At the HISS level, the (10-10) surface of hexagonal InRuLa in P-62m (6.4 Å film) shows a workfunction of 2.84 eV.
According to r2SCAN, MoRh2Pd in Pmmn has a ρλ along the worst axis of 19.6 ×10⁻¹⁶ Ω m².
According to SevenNet-l3i5+D3(BJ) (machine-learned potential), triclinic Sc2Si4O11 in P-1 (+1.6% uniaxial strain along [100]) has an E_strained − E_unstrained of 1.460 meV per atom and an axial stress under uniaxial loading (tensile positive) of 2.019 GPa.
At the r2SCAN level, hexagonal Ga3CuTa2 in P63/mmc shows a mean net atomic charge of Ta from Bader analysis of 0.64 e, a mean net atomic charge of Cu from Bader analysis of -0.44 e and a mean net atomic charge of Ga from Bader analysis of -0.28 e.
According to r2SCAN, Ag3GeF8 in C222 has a partial DOS of Ag 4d states at EF per eV and Ag atom of 1.17, a partial DOS of Ge 4s states at EF per eV and Ge atom of 0.002, a partial DOS of Ge 4p states at EF per eV and Ge atom of 0.003 and a partial DOS of F 2p states at EF per eV and F atom of 0.19.
Measurements on HfO2 (phase not stated) find a static permittivity of 25 (gate dielectric). According to PBEsol, HfO2 in Pmn21 has a static dielectric constant of 20.8.
According to r²SCAN+rVV10, orthorhombic ThTlLiTe3 in Cmcm has an energy above hull (E_hull) of 15 meV per atom, an E_coh per atom of 4.07 eV/atom, a ρ of 6.90 g/cm³ and a formation enthalpy with spin-orbit coupling of -1.071 eV/atom.
At the HISS level, In7N2P4As in R3m shows an average volume per atom of 22.5 Å^3/atom.
At the HSE06 + SOC level, hole carriers in hexagonal calcium monophosphide (CaP) in P-62m shows a thermopower S with 1e+18 carriers/cm³ at 900 K of 523 μV K⁻¹, a thermopower S with 1e+19 carriers/cm³ at 900 K of 415 μV K⁻¹, a thermopower S with 1e+20 carriers/cm³ at 900 K of 226 μV K⁻¹ and a thermopower S with 1e+21 carriers/cm³ at 900 K of 79 μV K⁻¹.
At the r²SCAN shifted to the HSE06 gap level, trigonal PdAgCsF6 in P312 shows a n∞ of 1.64, a clamped-ion dielectric permittivity ε(∞) of 2.68, a refractive index at 589 nm of 1.71, a birefringence Δn at long wavelengths of 0.113, an optical anisotropy Δn (589 nm) of 0.191 and a constringence of 6.7.
According to r2SCAN, rhombohedral ZnLuPO in R-3m (at 300 K) has a frequency ω at which the normalized cumulative κL reaches 50% of 52 cm^-1 and a frequency ω at which the normalized cumulative κL reaches 90% of 121 cm^-1.
In experiments on AgCrO2 (R-3m), the smallest direct gap is 2.9 eV (powder, diffuse reflectance) and the band gap is 1.68 eV. At the GW (G₀W₀@r²SCAN) level, delafossite silver chromite in R-3m shows a calculated Eg (direct) of 2.76 eV, a calculated band gap in the presence of spin-orbit coupling of 2.47 eV, a quasiparticle weight at the valence band maximum of 0.70 and a quasiparticle weight at the conduction band minimum of 0.75.
At the r2SCAN level, the (001) surface of tetragonal Bi2Pt4Ti3Sb2 in I-42m (terminated by half a layer of TiBi2 over 2 Pt, from the bulk band edges) shows an E_vac − E_CBM of 3.63 eV.
According to r²SCAN+rVV10, monoclinic ScAgCaTe3 in C2/m has a Vzz at the Sc nucleus of 1.04 ×10²¹ V/m², a quadrupole asymmetry parameter for scandium of 0.33, an abs(CQ) for Sc of 5.51 MHz and a highest NQR transition frequency for Sc of 1.17 MHz.
At the PBEsol+DMFT level, Ru7Cu in Fm-3m shows a long-time d-shell moment in the paramagnet (maximum over sites) of 0.271 Bohr magnetons, a largest instantaneous d-shell moment m_inst of 1.610 Bohr magnetons and a quasi-particle mass in units of the bare band mass of 1.338.
According to r2SCAN, rhombohedral TiMnS3 in R-3 has an average volume per atom of 18.5 Å^3/atom.
At the r²SCAN+rVV10 level, AlB2-type YSi2(10-11)/cubic Si(110) (remark: this method failed a lab check: work of separation) shows a separation work of 1.82 J/m2.
According to r2SCAN, tetragonal AuPtCa4 in P4/mmm has an ε′(633 nm) of -12 and an imaginary relative permittivity (2nk) at 633 nm of 17.
At the r2SCAN level, monoclinic MoTaTi in C2/m shows a CIELAB lightness L* of 79, an a* value of 2, a b* coordinate in CIELAB colour space of 3 and a metric chroma C*ab of 3.
At the r²SCAN + SOC level, hole carriers in orthorhombic strontium molybdate (SrMoO4) in Cmcm shows a peak τ-scaled power factor σS²/τ at 300 K of 13 ×10¹⁰ W/(m K² s), a peak τ-scaled power factor σS²/τ at 600 K of 27 ×10¹⁰ W/(m K² s) and a peak τ-scaled power factor σS²/τ at 900 K of 33 ×10¹⁰ W/(m K² s).
According to r2SCAN, hexagonal Cu2Mg in P63/mmc has a magnetic moment per atom of 0.00 Bohr magnetons per atom.
At the r2SCAN level, tetragonal Ni2SmSb2 in P4/nmm shows an average QTAIM atomic volume of Sm of 19.4 Å3, an average QTAIM atomic volume of Ni of 15.1 Å3 and an average QTAIM atomic volume of Sb of 23.8 Å3.
At the r2SCAN level, monoclinic Ag4Ca5 in C2/m (remark: metallic, and in good metals electrons carry most of the heat) shows a ratio of bulk to shear moduli (K/G) of 2.75, a longitudinal wave velocity of 3.43 km s⁻¹, a transverse sound velocity of 1.70 km s⁻¹, a mean sound velocity vm of 1.90 km s⁻¹, a Debye temperature (ΘD) of 185 K and a theoretical minimum κL of 0.40 W/(m K).
At the r²SCAN+U level, monoclinic Mn4CoO8 in C2/m (at 600 K) shows a median group velocity of heat-carrying phonons along the direction of lowest thermal conductivity of 2.0 km s⁻¹ and a median lifetime of the phonons responsible for heat conduction along the hardest heat-flow direction of 5.1 ps.